First-principles data

As measured, YCd4O10B3 (Cm) has a volume of 11.94 Å³/atom (293 K, diffraction). Within revTPSS, YCd4O10B3 (space group Cm) is found to have a volume of 12.0 Å³/atom. In experiments on Co3P2O8 (P21/c), the volume is 11.17 Å³/atom (diffraction). Within r2SCAN+U, farringtonite-type Co3P2O8 is found to have a volume of 12.3 Å³/atom. Within r²SCAN, Pt3BaO6 (space group Cmmm) (remark: without LO-TO splitting) is found to have a highest zone-center phonon frequency of 678 cm-1. Within the study of a defect (r2SCAN, against HSE06's band edges, with one trapped carrier's self-interaction removed), a P atom occupying a S lattice site in GaZn3RbS5 (space group C2/c) is found to have a peak energy of the acceptor's emission of 1.75 eV.